DFT results

Task: estimate the DFT-r2SCAN result for ZrNiP in P-6m2.
Answer: V/N 14.7 Å³ per atom

Q: What does DFT-r2SCAN give for Zn₅Cu₄Zr in P4/mmm?
A: The imaginary dielectric function ε_2 (interband only) at 3 eV is 11 and the imaginary dielectric function ε_2 (interband only) at 5 eV is 6.5.

Q: What does DFT-r2SCAN give for Ca2SiB2O7 in P-421m?
A: The r.m.s. amplitude of thermal vibration of Ca along the c-axis at T = 298 K is 0.071 Å, the √⟨u_⊥c²⟩ of Ca at 298 K is 0.070 Å, the r.m.s. amplitude of thermal vibration of Si along the c-axis at T = 298 K is 0.061 Å, the √⟨u_⊥c²⟩ of Si at 298 K is 0.053 Å, the r.m.s. amplitude of thermal vibration of B along the c-axis at T = 298 K is 0.062 Å and the √⟨u_⊥c²⟩ of B at 298 K is 0.067 Å.

Q: What does DFT-r2SCAN give for WTiAgO₆ in C2/c?
A: The Bader partial charge averaged over Ag sites is 1.16 e, the Bader partial charge averaged over Ti sites is 2.33 e, the Bader partial charge averaged over W sites is 3.12 e and the Bader partial charge averaged over O sites is -1.10 e.

Q: What does DFT-HSE06 give for GaCd₂CuS₄ in Pmn2₁?
A: The computed bandgap energy is 1.95 eV.

Q: What does r2SCAN+rVV10 give for SnSb₂F₈ in C2/m?
A: The hull distance is 120 meV/atom, the atomisation energy per atom is 3.84 eV/atom, the mass per unit volume is 4.73 g/cm^3 and the formation energy with SOC is -2.363 eV/atom.

Q: What does DFT-r2SCAN give for Ti6ZnBi in Pm-3?
A: The Ti–Ti nearest-neighbor distance is 2.49 Å, the shortest Ti–Zn distance is 2.88 Å and the shortest Ti–Bi distance is 2.93 Å.

Task: estimate the DFT-r2SCAN result for AlInS₃ in P6₁.
Answer: rigidity modulus 19 GPa and modulus of elasticity in tension 47 GPa

Q: What does DSH give for B1 SrSe?
A: The computed min. direct gap is 4.363 eV.
In the lab, it shows a smallest direct gap of 4.47 eV (single crystal, optical spectra).

Q: What does DFT-r2SCAN give for SnPdCoSc in F4̄3m?
A: The CIELAB lightness L* is 74, the colour parameter a* is -5, the color parameter b* is 5 and the CIE 1976 a,b chroma is 7.

Q: What does DFT-PBEsol give for ZnSrBaP₂ in Cmc2₁?
A: The E_form is -0.95 eV/atom.

Q: What does r2SCAN+U give for HgNpP₂O₈ in C2/m?
A: The Bader partial charge averaged over Hg sites is 1.19 e, the Bader partial charge averaged over Np sites is 2.74 e, the Bader partial charge averaged over P sites is 3.89 e and the Bader partial charge averaged over O sites is -1.46 e.

Task: estimate the DD-r2SCANH result for CS₂ in Cmce.
Answer: computed bandgap energy 5.85 eV

Q: What does r2SCAN+SOC give for a V_La⁰ center in In₄IrLa in Pmma (periodic cell with 24 atoms) (remark: doubtful: the average over energy may be far from the value at the Fermi level itself, and can even change the other way)?
A: The density of states N(E) averaged over approximately E_F ± 0.4 eV is 0.291 states/eV per atom.

Task: estimate the HSE06 + SOC result for electron transport in Ga₂CuAsSe₂ in I4̄m2.
Answer: 600 K Seebeck coefficient when doped to 1e+18 carriers per cubic centimeter -289 μV K⁻¹ and 600 K Seebeck coefficient when doped to 1e+19 carriers per cubic centimeter -123 μV K⁻¹

Task: estimate the DFT-r2SCAN result for Ag4TeS in C2/c.
Answer: S 3p PDOS per atom integrated over occupied states 5.0 and S 3p-band center vs. E_F (occupied states) -3.89 eV